Computed values

Within DFT (r2SCAN), Ga2InNAs2 [Imm2] (under +2.25% shear between [100] and [001]) is found to have a calculated energy gap of 0.0 eV.
Al2Fe3Si3 [P-1] was studied in DFT (r2SCAN), where its Frohlich mass (hole) equals 0.65 m₀ and its Frohlich mass (electron) equals 3.0 m₀.
Ca3Fe2Ga2O10 [Pc] was studied in r²SCAN+U, where its mean Ca Bader volume equals 11.5 Å³, its mean Fe Bader volume equals 7.2 Å³, its mean Ga Bader volume equals 8.9 Å³ and its mean O Bader volume equals 14.4 Å³.
Within DFT (r2SCAN), Au2Mo4Ca [I4/mmm] is found to have a mean atomic volume of 19 Å3/atom.
Within DFT (r2SCAN), CoMgLa4 [F-43m] is found to have a real dielectric function ε1(633 nm) of -12 and an imaginary part of the dielectric function at 633 nm of 25.
Within DFT (r2SCAN), Na3In3TeS8 [R-3m] is found to have a minimum In–S interatomic distance of 2.64 angstrom, a minimum Te–S interatomic distance of 2.68 angstrom and a minimum Na–S interatomic distance of 2.89 angstrom.
Sc2MgSe4 [R3m] was studied in SCAN+rVV10, where its orientationally averaged effective hole mass (harmonic average) equals 0.431 m₀.
hafnium silicon zirconium oxide glass (Si/(Hf+Si+Zr) = 0.22, Zr/(Hf+Si+Zr) = 0.14) was studied in DFT (r2SCAN) (remark: a learned potential made the glass), where its total dielectric constant (electronic + ionic) equals 16.702.
pyrochlore Hf2Ce2O7 was studied in r²SCAN+U, where its mean atomic volume equals 14 Å3/atom.
An interstitial H atom in SnGa4Sb2Se [I-42m] (at the allowed chemical potentials that minimize its formation energy) was studied in r²SCAN+rVV10 with HSE06 band edges (remark: further charges may be stable), where its formation energy with the Fermi level at midgap equals 1.50 eV.
Al5Pt [P-3m1] was studied in DFT (r2SCAN), where its density of states within about 0.2 eV of the Fermi energy equals 0.358 states/eV per atom.
Within hybrid DFT (HSE06), AlNi4U [F-43m] is found to have a mean atomic volume of 13 Å3/atom.
cubic CrN(100) deposited on rhombohedral GeTe(11-20) was studied in r²SCAN+rVV10, where its work of separation W_sep equals 0.83 J m-2, its closest atomic contact across the interface equals 2.66 angstrom and its interface dipole potential equals -0.37 eV.
Within vdW-DF2, InLuO3(100) [Pnma] (slab thickness = 11.4 Å) is found to have a surface IP of 6.3 eV.
Within DFT (r2SCAN), Ba3Y4O9 [R32] is found to have an electron DOS effective mass of 1.0 m₀, an effective density of states in the conduction band at 300 K of 2.5e+19 cm^-3, an energy of the next conduction band above the lowest one of 0.89 eV, a hole effective mass of 4.7 m₀, an effective hole mass for density of states calculations of 4.3 m₀ and an effective density of states in the valence band at 300 K of 2.3e+20 cm^-3.
Within DFT (r2SCAN), NbTa4Ti2 [P-1] is found to have a Drude plasma frequency of 4.52 eV, a Fermi-surface rms average of vF of 3.30 ×10⁵ m/s, a product of electrical resistivity ρ and carrier mean free path λ of 8.74 ×10⁻¹⁶ Ω m², a lowest plasma frequency ωp of 4.37 eV, a largest principal value of ωp of 4.71 eV and a product of resistivity and electron mean free path along the most favourable axis of 8.19 ×10⁻¹⁶ Ω m².
Within r²SCAN+U, Mo2YCaO8 [I-4] is found to have an antiferromagnetic ordering temperature of 3.3 K, a mean-field estimate of the ordering temperature of 7.0 K and a Curie–Weiss θ of -4.3 K.
NbScO4 [C2/m] was studied in DFT (r2SCAN), where its elastic stiffness C46 equals 0.2 GPa.
SnY4Ge2 [I-42d] was studied in DFT (r2SCAN), where its ρ × λ (worst axis) equals 400 ×10⁻¹⁶ Ω m².
FeVSe4 [Cm] was studied in r²SCAN+rVV10, where its Fe 3d partial density of states at the Fermi level per eV per Fe atom equals 0.38, its V 3d partial density of states at the Fermi level per eV per V atom equals 0.42 and its Se 4p partial density of states at the Fermi level per eV per Se atom equals 0.21.
Within DFT (r2SCAN), the RhSi–Si(001) interface, with Bi segregated at the interface is found to have an interfacial energy of 1.41 J m-2.
ScGaAl2N4 [P-42m] was studied in PET-MAD-S 1.6+D3(BJ) (machine-learned potential), where its modulus of rigidity (Hill average) equals 88.53 GPa, its VRH Young's modulus equals 228.9 GPa, its elastic stiffness c11 equals 250.6 GPa, its elastic stiffness c12 equals 147.9 GPa, its elastic stiffness c13 equals 150.5 GPa and its elastic stiffness c33 equals 261.5 GPa.
Within DFT (r2SCAN), Ta3Pr2O8Se2 [Pnnm] is found to have a mean atomic volume of 15 Å3/atom.
Y2O2(CO3) [Cmcm] was studied in hybrid DFT (HSE06), where its calculated Eg^dir equals 6.03 eV and its calculated electronic band gap Eg with SOC included equals 6.03 eV.
SnIrSr [C2/m] was studied in DFT (r2SCAN), where its DOS at the Fermi level (SOC included) equals 0.40 per eV per atom.
Within r²SCAN+rVV10 with HSE06 band edges, cubic MgAg(100) deposited on orthorhombic SrGa2Te4(010) (remark: this method failed a lab check: a barrier's change between two metals on one substrate) is found to have an n-type Schottky barrier of -0.02 eV and a p-type Schottky barrier of 0.87 eV.
Ga4ScN5 [I-4m2] was studied in hybrid DFT (HSE06), where its calculated energy gap equals 3.0 eV.
Within DFT (r2SCAN), a self-trapped electron in ZnAs2 [P21/c] (remark: no self-trapped carrier was found) is found to have a self-trapping energy EST of 0.00 eV.
Zn3La4Ge [P4/mmm] was studied in DFT (r2SCAN), where its reflectance at 450 nm equals 56 %, its reflectance at 550 nm equals 59 %, its reflectance at 633 nm equals 58 % and its reflectance at 650 nm equals 58 %.
Experimentally, TiO2 (I41/amd) has a highest zone-centre phonon of 639 cm⁻¹ (anatase, powder, Raman). anatase TiO2 [I41/amd] was studied in DFT-PBEsol (remark: without LO-TO splitting), where its maximum zone-center phonon frequency (no LO-TO splitting) equals 618 1/cm.
calcite-type AlBO3 [R-3c] was studied in DFT (r2SCAN), where its theoretical density equals 3.60 g cm⁻³, its signed distance to the hull of all other phases (positive above) equals 2 meV/atom and its cohesive energy per atom equals 6.62 eV atom⁻¹.
Within r²SCAN+rVV10 with HSE06 band edges, tetragonal V5Si3(110) deposited on orthorhombic BaTiO3(010) (remark: this method failed a lab check: a barrier's change between two metals on one substrate) is found to have an n-type Schottky barrier of 0.12 eV and a p-type Schottky barrier of 3.40 eV.